First-principles data

According to r2SCAN, InAlSb<sub>2</sub> [P3m1] (+3% biaxial strain parallel to (11-20)) has a strain perpendicular to the (11-20) plane of -1.675 %.

At the r2SCAN+U level, ScAlCr2O6 [R3] shows an elastic constant C<sub>15</sub> of -11.8 GPa.

According to r2SCAN with HSE06 band edges, a film of C<sub>49</sub>-TiSi<sub>2</sub> on Si (111), with Ca segregation (remark: this method failed its lab check) has a Schottky barrier to the conduction band of 0.35 eV and a Schottky barrier to the valence band of 0.77 eV.

At the r2SCAN level, Hf<sub>4</sub>MnIr<sub>2</sub> [R-3m] shows a Hf–Ir nearest-neighbor distance of 2.76 Å and a Hf–Mn nearest-neighbor distance of 2.76 Å.

At the r2SCAN level, Ti<sub>5</sub>FeCo<sub>6</sub> [Immm] shows a bulk modulus K of 167 GPa.

According to r2SCAN+rVV10, C<sub>10</sub>H<sub>8</sub>Br<sub>4</sub>Cu<sub>2</sub>S<sub>8</sub> [P2<sub>1</sub>/c] has a bulk modulus K of 16 GPa.

At the PBEsol level, Ti<sub>4</sub>VB<sub>2</sub>S<sub>2</sub> [Cmce] shows a net magnetic moment μ of 0.00 μ_B/atom.

According to r2SCAN+rVV10, glassy Ge<sub>39</sub>P<sub>12</sub>Se<sub>27</sub>S<sub>22</sub> (remark: a learned potential made the glass) has a volumetric mass density of 3.94 g/cm3.

According to r2SCAN, Ni<sub>3</sub>AuSi<sub>6</sub> [R-3m] has a λ at the reflectance dip of 560 nm and a reflectivity at the bottom of the spectral dip of 48 %.

According to MACE-MPA-0 (machine-learned potential), PtCu2Ga [P4/mmm] has a lowest q = 0 optical phonon frequency ν<sub>opt</sub> (minus sign if imaginary) of 101.9 cm^-1.

According to r2SCAN, Y<sub>6</sub>RhSn<sub>2</sub> [P-62m] has an electric field gradient V<sub>zz</sub> at Rh of 12.6 ×10²¹ V/m², an EFG asymmetry (Rh) of 0.00, an electric field gradient V<sub>zz</sub> at Sn of 6.98 ×10²¹ V/m² and an EFG asymmetry (Sn) of 0.00.

According to HSE06, a (110)-oriented slab of LaSb (~15 Å thick, outermost La replaced by Gd) has a calculated VBM–CBM gap of 0.00 eV.

At the r2SCAN level, Zr<sub>5</sub>TaGe<sub>4</sub> [P4/m] shows a 400–700 nm absorption cross section per volume of a sphere in water in the small-particle limit of 13 μm²/μm³ and a 700–1350 nm absorption cross section per volume of a sphere in water in the small-particle limit of 5.9 μm²/μm³.

At the r2SCAN level, V<sub>2</sub>W<sub>2</sub>Mo<sub>3</sub> [C2/m] (remark: metallic, and in good metals electrons carry most of the heat) shows a K/G of 2.34, a longitudinal wave speed c<sub>L</sub> of 5.91 km s⁻¹, a shear wave velocity of 3.08 km s⁻¹, a mean sound speed of 3.45 km s⁻¹, a Debye temperature of 416 K and a κ<sub>ph</sub>,min of 1.1 W m-1 K-1.

Experiment gives PbTiO3 (P4mm) a volume of 12.68 Å³/atom (298 K, diffraction). According to r2SCAN, tetragonal PbTiO3 [P4mm] has a V/N of 13.2 Å3/atom.

At the r2SCAN level, Ga2Sn [I4/mmm] shows an electric field gradient V<sub>zz</sub> at Ga of -1.09 ×10²¹ V/m², an EFG asymmetry (Ga) of 0.00, a magnitude of C<sub>Q</sub>(Ga) of 4.52 MHz, a position of the highest-frequency peak in the gallium NQR spectrum of 2.26 MHz, an electric field gradient V<sub>zz</sub> at Sn of -1.29 ×10²¹ V/m² and an EFG asymmetry (Sn) of 0.00.